Simulation summary

[DFT-r2SCAN] RaRu2O6 (radium ruthenium oxide) (space group P-31m, No. 162): calculated density = 6.24 g cm⁻³, decomposition energy (negative if stable) = -37 meV/atom, cohesion energy = 5.09 eV atom⁻¹
[DFT-r2SCAN] BaAu2Sn2 (space group P4/nmm): mean atomic volume = 26.3 Å3/atom [lab value: volume = 25.76 Å³/atom (273 K, diffraction)]
[DFT-r2SCAN] intermetallic MnPtCo2Ni4 (space group Pmm2, No. 25): DOS within ~0.2 eV of EF = 0.911 states/eV per atom, spin polarization ratio near the Fermi energy = -64.49 %, maximum site-projected spin moment = 3.463 μB
[HSE06@PBE] Si2CN4 (space group Aea2, No. 41), ε_biax = +2.4% in the (001) plane: calculated energy gap = 5.74 eV
[DFT-PBEsol] defect chalcopyrite CdGa2S4 (space group I-4) (remark: without LO-TO splitting): highest Γ-point phonon frequency = 359 cm-1 [lab value: highest zone-centre phonon = 367 cm⁻¹ (infrared reflectivity)]
[DFT-r2SCAN] SmZr2F11 (samarium zirconium fluoride) (space group Ibam, No. 72) (remark: without LO-TO splitting): highest Γ-point phonon frequency = 654 cm-1
[DFT-PBE] ordered Si0.5Ge0.5 (space group Pmma, No. 51): mean atomic volume = 22.0 Å3/atom
[DFT-r2SCAN] B2 ScMg: DOS within ~0.2 eV of EF = 1.069 states/eV per atom, mean Fermi velocity ⟨vF⟩ = 3.714 10⁵ m/s, polarization-averaged intraband plasma energy = 4.538 eV, (ρλ)_avg over directions = 10.02 10⁻¹⁶ Ω m²
[GLLB-SC] delafossite CuAlO2 (space group R-3m), at 8 GPa: calculated energy gap = 3.53 eV
[Boltzmann equation in r2SCAN] SmVO4 (samarium vanadium oxide) (space group P2_1/c, No. 14), temperature: 300: mean phonon thermal conductivity at 300 K calculated with the r2SCAN functional = 2.32 W/mK, minimum over directions of the lattice thermal conductivity κl at 300 K from r2SCAN Boltzmann transport = 2.08 W/mK, κL anisotropy (max/min) at 300 K from the r²SCAN phonon BTE = 1.24, mean relative phonon linewidth at 300 K (r2SCAN) = 3.2 %, Wigner coherence term as a fraction of the total lattice thermal conductivity at 300 K (r2SCAN, Boltzmann transport) = 20 %
[DFT-r2SCAN] NaIO2F2 (space group Cmcm, No. 63): ε_inf = 2.60, min. optical phonon freq. (Γ point) = 43 cm-1, max. Gamma-point phonon frequency (incl. LO/TO splitting) = 884 cm-1, lowest polar phonon frequency = 66 cm-1, Δn(0) = 1.18
[DFT-PBE] cubic TaSrO3: calculated density = 7.85 g cm⁻³, decomposition energy (negative if stable) = 70 meV/atom, cohesion energy = 6.67 eV atom⁻¹, N(EF) = 0.23 per eV per atom